DFT results

C12H22N4O2 in Fdd2 was studied in r²SCAN+rVV10, where its hole mass (along a) equals 2.4 m_e and its hole mass (along c) equals 10 m_e.
CsSbSe2 in P21/c was studied in r²SCAN+rVV10, where its hole mass (at 6° from the normal to the ab plane) equals 0.89 m_e, its hole mass (along b) equals 1.2 m_e and its hole mass (at 6° from a) equals 2.4 m_e.
HgTiCl3 in P-1 was studied in r²SCAN+U+rVV10, where its hole mass (at 14° from the normal to the ac plane) equals 0.38 m_e and its hole mass (at 7° from a) equals 0.42 m_e.
Within r²SCAN+rVV10, C32H36N2 in P-1 is found to have a hole mass (at 4° from a) of 2.2 m_e, a hole mass (at 15° from the normal to the ac plane) of 28 m_e and a hole mass (at 11° from the normal to the ab plane) of 37 m_e.
Within r²SCAN, La(SH)3 in P63/m is found to have a hole mass (in the ab plane) of 1.1 m_e and a hole mass (along c) of 0.46 m_e.
Within r²SCAN+rVV10, Ag2AmBr8 in C2/m is found to have a hole mass (at 10° from the normal to the bc plane) of 0.83 m_e, a hole mass (at 10° from c) of 4.6 m_e and a hole mass (along b) of 8.9 m_e.
Within r²SCAN, YS2 in C2/m is found to have a hole mass (at 12° from a) of 0.74 m_e, a hole mass (along b) of 1.6 m_e and a hole mass (at 12° from the normal to the ab plane) of 2.5 m_e.
Within r²SCAN+rVV10, HoInSe2 in R-3m is found to have a hole mass (in the ab plane) of 0.40 m_e and a hole mass (along c) of 0.12 m_e.
Within r²SCAN+U, Na2WF7 in C2/c is found to have a hole mass (along b) of 46 m_e.
Within r²SCAN, Ba4CaZr5O15 in P4/m is found to have a hole mass (in the ab plane) of 2.5 m_e and a hole mass (along c) of 1.9 m_e.
edgarbaileyite (Hg6Si2O7) was studied in r²SCAN, where its hole mass (along c) equals 0.40 m_e and its hole mass (along b) equals 1.2 m_e.
Dy4O4Se3 in Amm2 was studied in r²SCAN, where its hole mass (along b) equals 0.34 m_e, its hole mass (along a) equals 0.71 m_e and its hole mass (along c) equals 2.8 m_e.
Within r²SCAN, PbInF4 in P-1 is found to have a hole mass (at 12° from b) of 3.3 m_e, a hole mass (at 11° from [111]) of 8.6 m_e and a hole mass (at 13° from [10−1]) of 36 m_e.
Li4YOsO6 in C2 was studied in r²SCAN, where its hole mass (at 6° from a) equals 4.7 m_e, its hole mass (at 6° from the normal to the ab plane) equals 11 m_e and its hole mass (along b) equals 13 m_e.
Bi2Se3 in P21/m was studied in r²SCAN+rVV10, where its hole mass (at 2° from c) equals 0.47 m_e, its hole mass (along b) equals 1.0 m_e and its hole mass (at 2° from the normal to the bc plane) equals 1.3 m_e. Measurements on Bi2Se3 (R-3m) find a hole mass of 0.24 m_e (in the basal plane, magneto-transport).
Within r²SCAN, BaGa4Sb2O12 in I4/m is found to have a hole mass (in the ab plane) of 2.8 m_e and a hole mass (along c) of 3.2 m_e.
KNaTl2Br8 in I-4 was studied in r²SCAN+rVV10, where its hole mass (in the ab plane) equals 2.6 m_e.
Within r²SCAN+U, Ni3(PO4)2 in P-1 is found to have a hole mass (at 16° from the normal to the ab plane) of 2.5 m_e, a hole mass (at 15° from b) of 4.6 m_e and a hole mass (at 18° from the normal to the bc plane) of 9.1 m_e.
C9H10N3O9Sm in P-1 was studied in r²SCAN+rVV10, where its hole mass (along c) equals 3.3 m_e and its hole mass (at 4° from the normal to the bc plane) equals 42 m_e.
Within r²SCAN+rVV10, CaZn(TeO3)2 in C2/c is found to have a hole mass (at 5° from [101]) of 2.8 m_e, a hole mass (at 22° from c) of 7.4 m_e and a hole mass (along b) of 15 m_e.
Within r²SCAN+U, MgTiMo(PO4)3 in R3c is found to have a hole mass (in the ab plane) of 6.4 m_e and a hole mass (along c) of 7.8 m_e.
TlCu5V3O13 in P-1 was studied in r²SCAN, where its hole mass (at 2° from a) equals 6.0 m_e and its hole mass (at 5° from c) equals 39 m_e.
Within r²SCAN, GeF3 in P42/mcm is found to have a hole mass (in the ab plane) of 1.1 m_e and a hole mass (along c) of 1.4 m_e.
Within r²SCAN+U, Li2MnCl4 in Imma is found to have a hole mass (along a) of 8.0 m_e, a hole mass (along b) of 18 m_e and a hole mass (along c) of 29 m_e.